First-principles data

When wolframite-type MoNiO4 is calculated with r2SCAN+U, the largest atomic moment is 1.69 μB, the magnetisation is 0.00 T and the lead of parallel spins over the best other order is -10 meV per magnetic atom. As measured, MoNiO4 (C2/m) has an ordered moment of 1.62 μB (for Ni, 1.5 K, neutron powder diffraction).
When ordered Sr0.25Ca0.75N in No. 8 is calculated with DFT (r2SCAN), the largest atomic moment is 0.27 μB, the magnetisation is 0.00 T and the lead of parallel spins over the best other order is -72 meV per magnetic atom.
We ran r2SCAN+rVV10 on Br8Mn3 in No. 166 and found that its largest atomic moment is 4.08 μB, its magnetisation is 0.52 T, its size of the spin polarisation at Fermi level is 100 % and its lead of parallel spins over the best other order is 9.9 meV per magnetic atom.
When As2Fe3O12Sb in No. 1 is calculated with r2SCAN+U, the largest atomic moment is 3.92 μB, the magnetisation is 0.00 T and the lead of parallel spins over the best other order is -36 meV per magnetic atom.
We ran r2SCAN+rVV10 on FePSe3 in No. 148 and found that its largest atomic moment is 3.43 μB and its magnetisation is 0.00 T. Experimentally, it has an ordered moment of 4.2 μB (for Fe, at 1.5 K, by neutron diffraction, on a powder).
When Au3Fe in No. 123 is calculated with DFT (r2SCAN), the largest atomic moment is 3.26 μB, the magnetisation is 0.00 T, the size of the spin polarisation at Fermi level is 0.0 % and the lead of parallel spins over the best other order is -67 meV per magnetic atom. In the lab, Au3Fe (alloy, Fm-3m) shows an ordered moment of 3 μB (for Fe, SQUID magnetometry) and a saturation moment per atom of 0.725 μB.
We ran DFT (PBE) on B2CIr2U in No. 139 and found that its largest atomic moment is 1.65 μB, its magnetisation is 0.29 T, its size of the spin polarisation at Fermi level is 61 % and its lead of parallel spins over the best other order is 34 meV per magnetic atom.
When Eu3GdNaS5 in No. 8 is calculated with DFT (PBE), the largest atomic moment is 6.74 μB, the magnetisation is 0.67 T, the size of the spin polarisation at Fermi level is 85 % and the lead of parallel spins over the best other order is -7 meV per magnetic atom.
We ran r2SCAN+U on Fe2OsO6 in P-31m and found that its largest atomic moment is 3.89 μB, its magnetisation is 1.02 T, its size of the spin polarisation at Fermi level is 100 % and its lead of parallel spins over the best other order is 100 meV per magnetic atom.
We ran DFT (r2SCAN) on Cu3Fe5O9 in No. 157 and found that its largest atomic moment is 3.83 μB.
We ran DFT (r2SCAN) on CsMgCo2O6 in P-1 (remark: the magnetic order is undecided) and found that its largest atomic moment is 1.20 μB, its magnetisation is 0.24 T and its lead of parallel spins over the best other order is 0.0 meV per magnetic atom.
When FeMoF6 in I4/m is calculated with r2SCAN+U, the largest atomic moment is 4.07 μB, the magnetisation is 0.19 T and the lead of parallel spins over the best other order is -73 meV per magnetic atom.